bixbyite In2O3 [Ia-3]; PET-MAD-S 1.6+D3(BJ) (machine-learned potential); volume 13.0 Å³/atom; vs expt.: volume 12.94 Å³/atom (diffraction)
LiTa₂ [No. 11], under 10 GPa; PBEsol; volume 15.6 Å³/atom
Sn2S3Se [Ima2], -3% biaxial strain in the (001) plane; LDA; volume 22.2 Å³/atom
V₄Mg₂O₉ [No. 15]; r²SCAN; volume 9.9 Å³/atom
zinc-blende InP; AM05; volume 25.5 Å³/atom; vs expt.: volume 25.41 Å³/atom (diffraction)
UCrRbO₆ [No. 14]; r²SCAN+U; volume 16.3 Å³/atom; vs expt.: volume 16.04 Å³/atom (293 K, diffraction)
rock-salt HfC [No. 225], biaxial ε_∥ = +1%, (111) plane; PET-OMAD-S (machine-learned potential); volume 12.4 Å³/atom
Ni₂SrAs₂ [No. 139]; TPSS; volume 18.0 Å³/atom